compound; symmetry; case; method; cell volume per atom [A^3/atom]; observed
CoPdF₆; R-3, rhombohedral; -; r2SCAN+U; 12; -
K₃NiO₂; P4₁2₁2, tetragonal; -; DFT (r2SCAN); 21; volume 21.34 Å³/atom (diffraction)
Ge3SeTe2; Pmmn; -; DFT (r2SCAN); 26; -
Ge₀.₂₅Sn₀.₇₅S; Pnma, orthorhombic; randomly mixed alloy; r2SCAN+rVV10; 24; -
C15 Au₂Pb; -; -; DFT (LDA); 21; volume 20.75 Å³/atom (diffraction)
Hf8Ni21; P-1; -; DFT (r2SCAN); 13; -
V₅W₄Cr; P4/mmm, tetragonal; -; DFT (r2SCAN); 14; -
Co₂PdPt₅; I4/mmm, tetragonal; +2.4% [001] uniaxial strain; HISS; 15; -
Rb₃Ac₂PaTe₆; C2/m, monoclinic; -; r2SCAN+rVV10; 41; -
Co₃PtCu; R3m, rhombohedral; -; DFT (r2SCAN); 12; -
Ag₇Au; Fm-3m, cubic; -; DFT (r2SCAN); 17; -
MgZn₂O₃; P-3m1, trigonal; -; DFT (r2SCAN); 10; -